First-principles data

lithiotantite (LiTa$_3$O$_8$) by HSE06 → total magnetic moment per atom 0.0 μB per atom
BiInSe$_3$ in #40 by rev-vdW-DF2 → total magnetic moment per atom 0.0 μB per atom
Tb2SeF4 in R-3m by r2SCAN (remark: 4f moments left out) → total magnetic moment per atom 0.0 μB per atom
MnFe$_3$Al$_8$ in #136 by r2SCAN → total magnetic moment per atom 0.0 μB per atom
ordered Cd$_{0.6}$Zn$_{0.4}$Te$_{0.2}$Se$_{0.8}$ in #44 by HSE06+D3 → total magnetic moment per atom 0.0 μB per atom
Fe$_3$Co$_5$ in #65 by r2SCAN → total magnetic moment per atom 2.3 μB per atom
Ta$_2$VSe$_4$S$_2$ in #160 by r²SCAN+rVV10 → total magnetic moment per atom 0.3 μB per atom
monoclinic Cr$_5$Te$_8$ by r2SCAN → total magnetic moment per atom 1.1 μB per atom; vs experiment: CrTe1.6 (alloy, C2/m): saturation moment per atom = 0.9231 μB (saturation magnetization)
Ra2OsO4 in I4/mmm by r2SCAN → total magnetic moment per atom 0.0 μB per atom
BaLa$_2$Rh in #160 by r2SCAN (remark: the magnetic order is undecided) → total magnetic moment per atom 0.0 μB per atom
ordered CdSiAs$_{1.5}$P$_{0.5}$ in #5 by HSE06 → total magnetic moment per atom 0.0 μB per atom
C14 NbFe$_2$ by vdW-DF-cx → total magnetic moment per atom 0.1 μB per atom
Na$_2$Mn$_3$O$_7$ in #2 by r²SCAN+U → total magnetic moment per atom 0.8 μB per atom
CrSnO$_4$ in #65 by SOGGA → total magnetic moment per atom 0.3 μB per atom
V$_4$WAl in #65 by r2SCAN → total magnetic moment per atom 0.0 μB per atom
FeCo$_4$Ga$_3$ in #123 by r2SCAN → total magnetic moment per atom 0.0 μB per atom
Ti$_8$MnCu$_3$ in #123 by r2SCAN → total magnetic moment per atom 0.3 μB per atom
Sr$_2$NiScPO$_3$ in #129 by r2SCAN → total magnetic moment per atom 0.0 μB per atom
Ba2ScRuO6 in R-3m, No. 166, in the unit cell of Ba2LaRuO6 by PBEsol → total magnetic moment per atom 0.3 μB per atom
LaY$_2$Co$_6$ in #191 by r2SCAN → total magnetic moment per atom 0.0 μB per atom
γ-lithium iron(III) oxide by r²SCAN+U → total magnetic moment per atom 0.0 μB per atom
YbTc$_2$O$_8$ in #164 by r²SCAN+rVV10 → total magnetic moment per atom 0.0 μB per atom
ordered FeIn$_{0.5}$Ga$_{1.5}$Se$_4$ in #5, spins alternating (001) planes by r2SCAN → total magnetic moment per atom 0.0 μB per atom
Y$_3$RhSn$_2$ in #62 by r2SCAN → total magnetic moment per atom 0.1 μB per atom
La$_2$MnPt$_3$As$_4$ in #115, spins ferromagnetic by WC → total magnetic moment per atom 0.4 μB per atom
OsHBr$_2$Cl$_4$ in #12, -1% biaxial strain in the (100) plane by r²SCAN+D3(BJ) → total magnetic moment per atom 0.4 μB per atom
CeS in Fm-3m by revTPSS → total magnetic moment per atom 0.0 μB per atom
TaNbRuCo$_3$ in #160 by LDA (remark: doubtful) → total magnetic moment per atom 0.0 μB per atom
CuAlF$_6$ in #148 by r2SCAN → total magnetic moment per atom 0.2 μB per atom
Fe$_3$Cu$_4$Ga in #123 by r2SCAN → total magnetic moment per atom 1.0 μB per atom
BaLaLuTiO$_6$ in #7 by r2SCAN → total magnetic moment per atom 0.0 μB per atom
Ba2GaFe3O8 in P3 by HSE06 (remark: not the ground state) → total magnetic moment per atom 1.1 μB per atom